Computed values

NiPt3Ge2 (Ibam); r2SCAN meta-GGA; average volume per atom 15 Å³ per atom
FeAs<sub>2</sub> (Pnnm, #58), at p = 8 GPa; DFT-LDA; average volume per atom 14 Å³ per atom [experimental value: FeAs2 (Pnnm) at ambient pressure: volume 15.23 Å³/atom (diffraction)]
Ta<sub>5</sub>Cu (Cmmm, #65); PET-OMat-S (machine-learned potential); average volume per atom 17 Å³ per atom
Pb<sub>2</sub>FeIrO<sub>8</sub> (Cmmm, #65); r2SCAN meta-GGA; average volume per atom 12 Å³ per atom
Y6SeO12 (R-3); r2SCAN meta-GGA; average volume per atom 13 Å³ per atom
La<sub>7</sub>Pd<sub>17</sub>P<sub>12</sub> (C2/m, #12); r2SCAN meta-GGA; average volume per atom 18 Å³ per atom [experimental value: volume 17.54 Å³/atom (diffraction)]
Sc<sub>4</sub>AuAg<sub>2</sub>Cd (R-3m, #166); r2SCAN meta-GGA; average volume per atom 20 Å³ per atom
Mn2Au8Zn (C2/m); r2SCAN meta-GGA; average volume per atom 17 Å³ per atom
Ca<sub>3</sub>N<sub>2</sub> (P-3m1, #164), (10-10)-plane biaxial strain: +1.2%; TPSSh; average volume per atom 18 Å³ per atom
InGa<sub>5</sub>P<sub>6</sub> (R3, #146); SCAN; average volume per atom 21 Å³ per atom
AuSn<sub>2</sub> (Pnnm, #58); r2SCAN meta-GGA; average volume per atom 25 Å³ per atom [experimental value: AuSn2 (Pbca): volume 23.88 Å³/atom (diffraction)]
zinc-blende MgTe, [110] axis strained uniaxially by +1%; GGA-PBEsol; average volume per atom 33 Å³ per atom [experimental value: unstrained MgTe (P63mc): volume 32.42 Å³/atom (diffraction)]